Calculated properties

compound & symmetry & case & theory & remark & computed band gap [eV] & experimental value \\
\hline
orthorhombic Ba5(BO3)3F & Pnma & - & revPBE+D3 & - & 4.4 & optical gap = 5.42 eV (orthorhombic, Sr5(BO3)3F type, single crystal, 80 K, optical absorption) \\
triclinic CsAgBr6 & P-1 & - & hybrid DFT (HSE06) & - & 0.9 & - \\
tetragonal HfAg5 & P4/mmm & biaxially strained by +2% in the (001) plane & optB88-vdW & - & 0.0 & - \\
CsBrF2 & R-3m & - & DFT (r2SCAN) & - & 3.6 & - \\
orthorhombic Sr2Lu2O5 & Cmc2_1 & - & DFT (r2SCAN) & - & 3.7 & - \\
trigonal TaNbCAs & P-3m1 & - & DFT (r2SCAN) & - & 0.0 & - \\
rhombohedral CdMn2ZrO6 & R3 & - & evGW@r2SCAN & - & 2.8 & - \\
cubic TiPtCuAl & F-43m & - & hybrid DFT (HSE06) & - & 0.0 & - \\
monoclinic CdNbO3F & P2_1/m & - & hybrid DFT (HSE06) & - & 5.3 & - \\
cubic Fr2NaTmCl6 & Fm-3m & - & hybrid DFT (HSE06) & 4f levels left out & 6.7 & - \\
rhombohedral Ba2LaNbO6 & R-3 & +1.6% biaxial strain parallel to (0001), zero out-of-plane strain & hybrid DFT (HSE06) & - & 4.6 & - \\
orthorhombic BaSrFe2Co2P4 & C222 & periodic 2/2 multilayer & SOGGA & - & 0.0 & - \\
delta-tungsten mononitride & - & [0001] axis strained uniaxially by +3% & hybrid DFT (HSE06) & - & 0.0 & - \\
tetragonal RbNa2CuO2 & I4/mmm & - & DSH & - & 5.3 & - \\
tetragonal zinc cyanamide (ZnCN2) & I-42d & - & GW (G0W0@r2SCAN) & - & 5.6 & band gap = 4.32 eV (indirect gap) \\
Cs2AgCaF6 & P4/mmm & - & hybrid DFT (HSE06) & - & 0.0 & - \\
cubic Ga3AlP4 & P-43m & - & hybrid DFT (HSE06) & - & 2.3 & - \\
orthorhombic InHCl & Immm & - & DFT (r2SCAN) & doubtful: it relaxed to a cell whose proportions differ from the given one's by over 8% & 3.1 & - \\
orthorhombic GaAlS3 & Cmc2_1 & 2D slab, 2 ML & TASK & - & 4.0 & - \\
trigonal Ta3MoSi2C2 & P3m1 & - & DFT (PBEsol) & - & 0.0 & - \\
cubic MgZrCo2 & Fm-3m & biaxially strained by +3% in the (110) plane & PBEsol+DMFT & - & 0.0 & - \\
Ti4TeSSe6 & Pm & - & rev-vdW-DF2 & - & 0.0 & - \\
monoclinic K4H2ClBr & P2/m & biaxially strained by +1.5% in the (001) plane & hybrid DFT (HSE06) & - & 4.6 & - \\
Ca10V6O25 & P-3 & - & DFT (r2SCAN) & - & 2.8 & - \\